Calculated properties

1. ordered In0.5Al0.5P (P3m1, trigonal), +0.8% biaxial strain parallel to (0001): MACE-MPA-0 (machine-learned potential) V/N 24 A^3/atom
2. MgCuAl3Sb4 (P-43m): HSE06 calculated minimum direct energy gap 0.39 eV
3. beta-gallium(II) sulfide, 2D slab, 4-layer: HSE06@PBE calculated band-gap energy 2.5 eV [experiment: GaS (beta-GaS, hexagonal layered, P63/mmc): band gap 2.44 eV (few layers, 10.3 nm, spectroscopic imaging ellipsometry)]
4. Li2AgSn2 (I41/amd, tetragonal): r²SCAN solar absorption efficiency of a flat surface 47 %, Q_LSP (−ε′/ε″) at 633 nm 0.00, optical reflectance for 633 nm light 36 %, visible light transmission (VLT) at 10 nm film thickness 44 %, polarization-dependent reflectance difference (633 nm) 4 points, plasma frequency anisotropy ωp,mid/ωp,max along the principal axes 1
5. orthorhombic lanthanum manganite, double counting: following, kelvin: 600: PBEsol+DMFT at 600 K, paramagnetic gap in the paramagnetic DMFT spectral function 0.0 eV, largest dynamically screened local magnetic moment along a single axis in the paramagnetic phase (DMFT) 3.9 Bohr magnetons, largest unscreened (instantaneous) local moment along one axis within DMFT 4.00 Bohr magnetons [experiment: LaMnO3 (Pnma): optical gap 1.5 eV (roughly, the onset of absorption, between 10 and 300 K, by reflectance and Kramers–Kronig analysis, on a twinned crystal)]
6. CuScS2 (P3m1, trigonal), (01-12) face: r2SCAN+rVV10 surface energy σ 0.7 J m⁻²
7. Mg2ScTaN4 (I-4m2): r²SCAN volumetric mass density 6.48 g/cm3, E_coh 5.83 eV atom⁻¹
8. CaY2HfO6 (R3): HSE06 calculated minimum direct energy gap 6.46 eV, volumetric mass density 5.89 g/cm3